| compound | space group | theory | remark | result | experimental value |
|---|---|---|---|---|---|
| rock-salt BaO | Fm-3m | G0W0 with the Bethe-Salpeter equation (from r²SCAN) | - | theoretical optical gap E_opt from G_0W_0 plus the Bethe-Salpeter equation 3.48 eV; lowest G₀W₀-BSE excitation energy at Q = 0 3.48 eV; theoretical E_b of the optical-gap exciton 0.34 eV | band gap 4.2 eV (single crystal) |
| MgZn3S4 | P-43m, #215 | G0W0 with the Wannier-Mott model (from r²SCAN) | with the binding by the Wannier-Mott model | theoretical optical gap E_opt from G_0W_0 plus the Bethe-Salpeter equation 3.88 eV; lowest G₀W₀-BSE excitation energy at Q = 0 3.88 eV | Zn0.75Mg0.25S (alloy, P63mc): band gap 3.95 eV (film, 300 K, optical transmission) |
| LaMoN3 | C2/c, #15 | G0W0 with the Bethe-Salpeter equation (from r²SCAN) | - | theoretical optical gap E_opt from G_0W_0 plus the Bethe-Salpeter equation 3.04 eV; lowest G₀W₀-BSE excitation energy at Q = 0 3.08 eV; theoretical E_b of the optical-gap exciton 0.30 eV | - |